Ag3Zn2 in Immm / r2SCAN / density of states at the Fermi energy: 0.25 per eV per atom
C15H18N2O in P-1 / r2SCAN+rVV10 / closest H–N contact distance: 1.03 Å / closest C–H contact distance: 1.08 Å / closest C–N contact distance: 1.33 Å / closest C–O contact distance: 1.36 Å / minimum C–C interatomic distance: 1.38 Å
CsBeH3 in C2/m / r2SCAN / effective electron mass in the b direction: 0.45 m_e / electron mass 26° off the [101] direction: 0.61 m_e / electron mass 11° off the [10−1] direction: 5.7 m_e
Li4SeO5 in C2/c, mobile holes (h⁺) / HSE06+SOC / Seebeck coefficient at 900 K and a carrier concentration of 1e+18 cm⁻³: 825 uV/K / Seebeck coefficient at 900 K and a carrier concentration of 1e+19 cm⁻³: 626 uV/K / Seebeck coefficient at 900 K and a carrier concentration of 1e+20 cm⁻³: 428 uV/K / Seebeck coefficient at 900 K and a carrier concentration of 1e+21 cm⁻³: 233 uV/K
Gd2W4O15 in P-1 / r2SCAN / magnitude of the Gd spin magnetic moment with spin-orbit coupling: 6.84 μB
BaHfSb2O8 in C2/m / HSE06 / computed min. direct gap: 4.414 eV
ordered Sn0.25Ge0.375Si0.375 in Cm / PET-OMat-S (machine-learned potential) / isotropic shear modulus μ (Hill approximation): 38.77 GPa / Hill-averaged Young's modulus: 95.14 GPa / Γ-point frequency of the computational cell's topmost phonon branch: 376.4 cm^-1 / mixing enthalpy with respect to Cm Ge5Si3 and Cm Sn5Si3: 12.42 meV/atom / Poisson's ratio from the Hill-averaged bulk and shear moduli: 0.227 / Vickers hardness predicted by an empirical model: 5.854 GPa
ScPd7Ge2, (100) thin film, thickness t ≈ 8 Å (ordered-cell indices), Ni substitution at the outermost Pd sites / PBEsol (remark: doubtful: the cells may differ in a second way, such as a distortion that only some of them made, so their differences needn't come from the stated change) / work function Φ: 4.40 eV
Li4CuWO6 in C2 / r2SCAN / total magnetic moment per atom: 0.00 Bohr magnetons per atom
TiScBr6 in R-3 / rVV10 / total magnetic moment per atom: 0.12 Bohr magnetons per atom
Cs2Th2As3 in P-6m2 / rev-vdW-DF2 / interlayer slip barrier per unit area: 0.00 meV Å⁻² / energy barrier for interlayer sliding at the more resistant gap if two exist: 0.00 meV Å⁻²
BaBPO5 in P3_221 / r2SCAN / specific heat at constant volume at 298 K: 0.472 J/g·K
KInBr3 in P-3, Tl at the In position (site 2 of 2), 1 out of 8 / HSE06 / computed largest energy gap near the Fermi level: 2.951 eV / computed HOMO-LUMO gap: 2.951 eV
RbAuPuS3 in Cmcm / r2SCAN+rVV10 / Vzz at the Rb nucleus: 2.74 ×10²¹ V/m² / asymmetry parameter of the electric field gradient at Rb: 0.79 / magnitude of the Rb quadrupole coupling constant: 8.84 MHz / highest-frequency Rb NQR line: 4.86 MHz
CaPtBi in P6_3mc / r2SCAN / lightness in the CIE L*a*b* color space: 68 / a* value: 0.00 / CIE 1976 b* coordinate: -8 / C* value in CIELAB color space: 8
Mg2NiCu3 in R-3m, neutral Mg vacancy, 24-site supercell / rMS-RPBEl / electronic DOS in a window of about ±0.4 eV centered on the Fermi energy: 0.426 states/eV per atom
PrGa3(BO3)4 in R32 / r2SCAN / ΔHf: -2.58 eV atom⁻¹
CaPdAlSi2 in I-4m2, neutral Pd vacancy, 45-site supercell / HSE06 / electronic DOS in a window of about ±0.4 eV centered on the Fermi energy: 0.180 states/eV per atom
Nb2Mo2CN3 in P3m1, -1.2% uniaxial strain along [0001] / PBEsol / electronic DOS in a window of about ±0.2 eV centered on the Fermi energy: 0.429 states/eV per atom / total energy per atom referenced to zero strain: 3.029 meV/atom / uniaxial stress (+ tensile, − compressive): -7.312 GPa
Fe3Ti2N3 in I4/mmm / r2SCAN / mean atomic volume: 10.2 Å^3/atom
Ta3Br7 in Cmce / r2SCAN+rVV10 / mean atomic volume: 27.1 Å^3/atom; vs experiment: volume = 26.80 Å³/atom (diffraction)
YPdGe3 in Cmmm / r2SCAN / worst-axis resistivity scaling figure of merit ρ0 × λ: 63.6 ×10⁻¹⁶ Ω m²
NaCuP2O7 in Cc / r2SCAN / conduction-band effective mass: 4.60 m_e
BaSn2S3 in P2_1/m, mobile holes (h⁺) / HSE06+SOC / Seebeck coefficient at 300 K and a carrier concentration of 1e+18 cm⁻³: 458 uV/K / Seebeck coefficient at 300 K and a carrier concentration of 1e+19 cm⁻³: 265 uV/K / Seebeck coefficient at 300 K and a carrier concentration of 1e+20 cm⁻³: 101 uV/K